Calculated properties

[r2SCAN+rVV10] Ba2ZnAsN (P2_1/m, No. 11), for T = 300 K: κph ∥ a = 2.1 W/m·K, κph ∥ b = 3.5 W/m·K, lattice part of the thermal conductivity along c = 1.9 W/m·K
[r2SCAN+U] CoAuO2 (P6_3/mmc, No. 194), for T = 600 K: phonon thermal conductivity = 30 W/m·K, lattice thermal conductivity κl in the absence of isotopic disorder = 30 W/m·K, lattice thermal conductivity at a grain size of 100 nm = 21 W/m·K, lattice thermal diffusivity = 8.7 mm²/s, CV = 3.46 MJ/(m³ K), Cv-weighted anharmonic phonon linewidth as % of frequency = 1.1
[r2SCAN+U] MnAsO4·H2O (C2/c), at 300 K: phonon thermal conductivity = 6.1 W/m·K, lattice thermal conductivity κl in the absence of isotopic disorder = 6.1 W/m·K, lattice thermal conductivity at a grain size of 100 nm = 4.6 W/m·K, lattice thermal diffusivity = 2.6 mm²/s, CV = 2.37 MJ/(m³ K), Cv-weighted anharmonic phonon linewidth as % of frequency = 2.4
[r2SCAN meta-GGA] MgRu2O6 (P42/mnm), at 600 K: κph ∥ a = 8.5 W/m·K, κph ∥ b = 8.5 W/m·K, lattice part of the thermal conductivity along c = 10 W/m·K
[r2SCAN+U] CrSnO4 (C2/m, No. 12), for T = 300 K: κph ∥ a = 20 W/m·K, κph ∥ b = 27 W/m·K, lattice part of the thermal conductivity along c = 38 W/m·K
[r2SCAN meta-GGA] SrLu2O4 (Cmcm, No. 63), for T = 600 K: phonon thermal conductivity = 4.2 W/m·K, lattice thermal conductivity κl in the absence of isotopic disorder = 4.2 W/m·K, lattice thermal conductivity at a grain size of 100 nm = 3.4 W/m·K, lattice thermal diffusivity = 1.5 mm²/s, CV = 2.80 MJ/(m³ K), Cv-weighted anharmonic phonon linewidth as % of frequency = 4.4
[r2SCAN+rVV10] KCaBr3 (Pnma, No. 62), for T = 300 K: phonon thermal conductivity = 0.66 W/m·K, lattice thermal conductivity κl in the absence of isotopic disorder = 0.66 W/m·K, lattice thermal conductivity at a grain size of 100 nm = 0.61 W/m·K, lattice thermal diffusivity = 0.53 mm²/s, CV = 1.24 MJ/(m³ K), Cv-weighted anharmonic phonon linewidth as % of frequency = 6.9
[r2SCAN meta-GGA] Rh2Al5 (P6_3/mmc, No. 194), for T = 600 K (remark: metallic, and in good metals electrons carry most of the heat; by r2SCAN, their part is 32 W/(m K) at 300 K; the lattice part leaves out scattering by electrons, so may be too high): phonon thermal conductivity = 2.6 W/m·K, lattice thermal conductivity κl in the absence of isotopic disorder = 2.6 W/m·K, lattice thermal conductivity at a grain size of 100 nm = 2.1 W/m·K, lattice thermal diffusivity = 1.0 mm²/s, CV = 2.65 MJ/(m³ K), Cv-weighted anharmonic phonon linewidth as % of frequency = 3.1
[r2SCAN+rVV10] NiAs-type MgTe (P63/mmc), at 300 K: κph ∥ a = 2.5 W/m·K, κph ∥ b = 2.5 W/m·K, lattice part of the thermal conductivity along c = 3.8 W/m·K
[r2SCAN meta-GGA] SrSc2S4 (Pnma, No. 62), for T = 600 K: phonon thermal conductivity = 2.0 W/m·K, lattice thermal conductivity κl in the absence of isotopic disorder = 2.0 W/m·K, lattice thermal conductivity at a grain size of 100 nm = 1.7 W/m·K, lattice thermal diffusivity = 1.1 mm²/s, CV = 1.86 MJ/(m³ K), Cv-weighted anharmonic phonon linewidth as % of frequency = 3.2
[r2SCAN+U] MgNi2O4 (I4_1/a, No. 88), for T = 600 K: phonon thermal conductivity = 10 W/m·K, lattice thermal conductivity κl in the absence of isotopic disorder = 10 W/m·K, lattice thermal conductivity at a grain size of 100 nm = 6.9 W/m·K, lattice thermal diffusivity = 2.6 mm²/s, CV = 3.83 MJ/(m³ K), Cv-weighted anharmonic phonon linewidth as % of frequency = 2.1
[r2SCAN meta-GGA] epsilon-Cu3Sn (Cmcm, No. 63), for T = 300 K (remark: metallic, and in good metals electrons carry most of the heat; the lattice part leaves out scattering by electrons, so may be too high): phonon thermal conductivity = 1.5 W/m·K, lattice thermal conductivity κl in the absence of isotopic disorder = 1.5 W/m·K, lattice thermal conductivity at a grain size of 100 nm = 1.5 W/m·K, lattice thermal diffusivity = 0.54 mm²/s, CV = 2.84 MJ/(m³ K), Cv-weighted anharmonic phonon linewidth as % of frequency = 5.2; vs lab value: Cu3Sn (phase not stated): thermal conductivity 70.4 W/(m K)
[r2SCAN+rVV10] Ba2OS (Pmn21), at 300 K: phonon thermal conductivity = 2.1 W/m·K, lattice thermal conductivity κl in the absence of isotopic disorder = 2.1 W/m·K, lattice thermal conductivity at a grain size of 100 nm = 1.7 W/m·K, lattice thermal diffusivity = 1.4 mm²/s, CV = 1.46 MJ/(m³ K), Cv-weighted anharmonic phonon linewidth as % of frequency = 4.4
[r2SCAN meta-GGA] LaZnSbO (P4/nmm), at 300 K: phonon thermal conductivity = 3.7 W/m·K, lattice thermal conductivity κl in the absence of isotopic disorder = 3.7 W/m·K, lattice thermal conductivity at a grain size of 100 nm = 2.7 W/m·K, lattice thermal diffusivity = 2.1 mm²/s, CV = 1.79 MJ/(m³ K), Cv-weighted anharmonic phonon linewidth as % of frequency = 2.5
[r2SCAN meta-GGA] Cr2Al (I4/mmm), at 300 K (remark: metallic, and in good metals electrons carry most of the heat; the lattice part leaves out scattering by electrons, so may be too high): κph ∥ a = 60 W/m·K, κph ∥ b = 60 W/m·K, lattice part of the thermal conductivity along c = 46 W/m·K
[r2SCAN+U] 2H-CuFeO2 (P6_3/mmc, No. 194), for T = 300 K: κph ∥ a = 16 W/m·K, κph ∥ b = 16 W/m·K, lattice part of the thermal conductivity along c = 35 W/m·K; vs lab value: CuFeO2 (R-3m): thermal conductivity 6 W/(m K) (304 K)
[r2SCAN meta-GGA] MAX-phase V2GaC, for T = 600 K (remark: metallic, and in good metals electrons carry most of the heat; by r2SCAN, their part is 34 W/(m K) at 300 K; the lattice part leaves out scattering by electrons, so may be too high): phonon thermal conductivity = 10 W/m·K, lattice thermal conductivity κl in the absence of isotopic disorder = 10 W/m·K, lattice thermal conductivity at a grain size of 100 nm = 8.0 W/m·K, lattice thermal diffusivity = 3.2 mm²/s, CV = 3.27 MJ/(m³ K), Cv-weighted anharmonic phonon linewidth as % of frequency = 1.1
[r2SCAN meta-GGA] CsV3O8 (P2_1/m, No. 11), for T = 600 K: phonon thermal conductivity = 1.1 W/m·K, lattice thermal conductivity κl in the absence of isotopic disorder = 1.1 W/m·K, lattice thermal conductivity at a grain size of 100 nm = 1.1 W/m·K, lattice thermal diffusivity = 0.45 mm²/s, CV = 2.54 MJ/(m³ K), Cv-weighted anharmonic phonon linewidth as % of frequency = 5.9
[r2SCAN+rVV10] chalcopyrite AgGaTe2, for T = 300 K: κph ∥ a = 1.6 W/m·K, κph ∥ b = 1.6 W/m·K, lattice part of the thermal conductivity along c = 1.5 W/m·K; vs lab value: thermal conductivity 1 W/(m K) (chalcopyrite, 300 K)
[r2SCAN+rVV10] ScCl3 (R-3), at 600 K: κph ∥ a = 1.8 W/m·K, κph ∥ b = 1.8 W/m·K
[r2SCAN meta-GGA] KEuSiS4 (P21), at 300 K: κph ∥ a = 1.0 W/m·K, κph ∥ b = 0.79 W/m·K, lattice part of the thermal conductivity along c = 0.46 W/m·K
[r2SCAN meta-GGA] BaCaSn (Pnma), at 300 K: κph ∥ a = 1.5 W/m·K, κph ∥ b = 1.8 W/m·K, lattice part of the thermal conductivity along c = 1.5 W/m·K
[r2SCAN meta-GGA] ZnPdTeO6 (P-31c, No. 163), for T = 600 K: κph ∥ a = 5.2 W/m·K, κph ∥ b = 5.2 W/m·K, lattice part of the thermal conductivity along c = 2.8 W/m·K
[r2SCAN+rVV10] Cd2SeS (P-4m2, No. 115), for T = 300 K: phonon thermal conductivity = 6.8 W/m·K, lattice thermal conductivity κl in the absence of isotopic disorder = 7.0 W/m·K, lattice thermal conductivity at a grain size of 100 nm = 3.2 W/m·K, lattice thermal diffusivity = 4.7 mm²/s, CV = 1.47 MJ/(m³ K), Cv-weighted anharmonic phonon linewidth as % of frequency = 2.1
[r2SCAN meta-GGA] Ca4LuO(BO3)3 (Cm), at 300 K: κph ∥ b = 1.5 W/m·K
[r2SCAN meta-GGA] γ-Y2Si2O7, for T = 600 K: κph ∥ a = 2.9 W/m·K, κph ∥ b = 3.1 W/m·K, lattice part of the thermal conductivity along c = 3.2 W/m·K
[r2SCAN meta-GGA] CeOs4B4 (P42/n), at 600 K: κph ∥ a = 5.8 W/m·K, κph ∥ b = 5.8 W/m·K, lattice part of the thermal conductivity along c = 11 W/m·K
[r2SCAN meta-GGA] CaHfV2O8 (I-4m2, No. 119), for T = 300 K: phonon thermal conductivity = 4.6 W/m·K, lattice thermal conductivity κl in the absence of isotopic disorder = 4.6 W/m·K, lattice thermal conductivity at a grain size of 100 nm = 3.7 W/m·K, lattice thermal diffusivity = 1.9 mm²/s, CV = 2.44 MJ/(m³ K), Cv-weighted anharmonic phonon linewidth as % of frequency = 3.0
[r2SCAN meta-GGA] La2GaN3 (C2/c), at 600 K: κph ∥ a = 1.6 W/m·K, κph ∥ b = 1.6 W/m·K, lattice part of the thermal conductivity along c = 1.7 W/m·K
[r2SCAN+U] MgNiO2 (I4_1/amd, No. 141), for T = 600 K: κph ∥ a = 16 W/m·K, κph ∥ b = 16 W/m·K, lattice part of the thermal conductivity along c = 16 W/m·K
[r2SCAN+rVV10] BaSrTe2 (P4/mmm), at 600 K: κph ∥ a = 3.0 W/m·K, κph ∥ b = 3.0 W/m·K, lattice part of the thermal conductivity along c = 2.7 W/m·K
[r2SCAN+rVV10] Cs2IrBr4Cl2 (I4/mmm, No. 139), for T = 300 K: κph ∥ a = 0.59 W/m·K, κph ∥ b = 0.59 W/m·K, lattice part of the thermal conductivity along c = 0.61 W/m·K